Task: estimate the DFT (r2SCAN) result for CuScS$_{2}$ (C2/m).
Answer: mean Bader basin volume (Cu) 12.9 Å³, mean Bader basin volume (Sc) 10.0 Å³ and mean Bader basin volume (S) 24.8 Å³

Q: What does DFT (PBEsol) give for Ca$_{2}$La$_{3}$Ge$_{5}$ (C222$_{1}$)?
A: The density is 5.55 g/cm³ and the states at Fermi level is 0.38 per eV per atom.

Q: What does DFT (PBEsol) give for SnS (I4/m) (remark: doubtful)?
A: The static permittivity is 18.2.
Measurements on SnS (orthorhombic, distorted NaCl, Pnma) find a static permittivity of 32.

Q: What does HISS give for CdSiN$_{2}$ (I-4m2) (on the lattice of CdCN2) (remark: doubtful)?
A: The calculated band gap is 1.11 eV.

Q: What does r2SCAN+rVV10 give for Pb$_{2}$PuCl$_{8}$ (C2/m)?
A: The mean Bader charge (Pb) is 1.38 e, the mean Bader charge (Pu) is 2.26 e and the mean Bader charge (Cl) is -0.63 e.

Task: estimate the DFT (r2SCAN) result for Gd$_{6}$MoO$_{12}$ (R-3).
Answer: largest spin moment within a sphere 6.83 μB

Task: estimate the r2SCAN+rVV10 result for RbAgSe4 (P212121).
Answer: highest phonon frequency 253 cm-1, highest longitudinal phonon frequency at gamma 250 cm-1, mean phonon frequency 113 cm-1, Debye temperature of the mean phonon frequency 217 K, widest phonon gap 52 cm-1 and zero point energy 21.0 meV/atom

Q: What does r2SCAN+U give for Sr$_{4}$ZnFe$_{3}$O$_{12}$ (Im-3m)?
A: The bulk modulus is 145 GPa.

Q: What does hybrid DFT (HSE06) give for Hf$_{2}$CuPd (Fm-3m)?
A: The lowest optical phonon at the zone centre (negative if imaginary) is 59.32 cm⁻¹.

Q: What does r2SCAN+rVV10 give for Ag (001) bonded to fluorite-type CoSi$_{2}$ (110)?
A: The work of separation is 2.31 J/m², the work of adhesion (at most twice the metal's surface energy) is 2.31 J/m², the contact angle is 38 degrees and the spacing is 2.11 Å.

Task: estimate the r2SCAN+rVV10 result for LaAlTe$_{3}$ (C2/m) (at 300 K).
Answer: lattice thermal conductivity (a) 1.5 W/(m K), lattice thermal conductivity (b) 1.5 W/(m K) and lattice thermal conductivity (c) 1.7 W/(m K)

Task: estimate the DFT (r2SCAN) result for SrMg2Si2 (I4/mmm).
Answer: mean Bader basin volume (Sr) 20.2 Å³, mean Bader basin volume (Mg) 7.1 Å³ and mean Bader basin volume (Si) 39.1 Å³

Task: estimate the optB88-vdW result for ordered CuGa$_{0.5}$Al$_{0.5}$O$_{2}$ (P-3m1) (-0.8% biaxial strain in the (0001) plane).
Answer: calculated smallest direct gap 2.131 eV

Q: What does hybrid DFT (HSE06) give for CsYHgSe$_{3}$ (Cmcm) (-0.75% uniaxial strain along [010])?
A: The longest distance from Cs to its first shell of neighbours is 4.280 Å and the mean transverse strain is 0.104 %.

Q: What does r2SCAN+U give for YCu$_{3}$Ni$_{4}$O$_{12}$ (Im-3)?
A: The field gradient's asymmetry (Ni) is 0.00, the quadrupole coupling size (Ni) is 5.65 MHz, the highest NQR line (Ni) is 2.83 MHz, the field gradient Vzz (O) is -13.5 ×10²¹ V/m², the field gradient's asymmetry (O) is 0.11 and the quadrupole coupling size (O) is 8.38 MHz.

Task: estimate the r2SCAN+U result for Ba$_{2}$Mn$_{3}$(SeO$_{3}$)$_{6}$ (P2$_{1}$/c).
Answer: volume 15.3 Å³ per atom
Measurements on it find a volume of 15.05 Å³/atom (diffraction).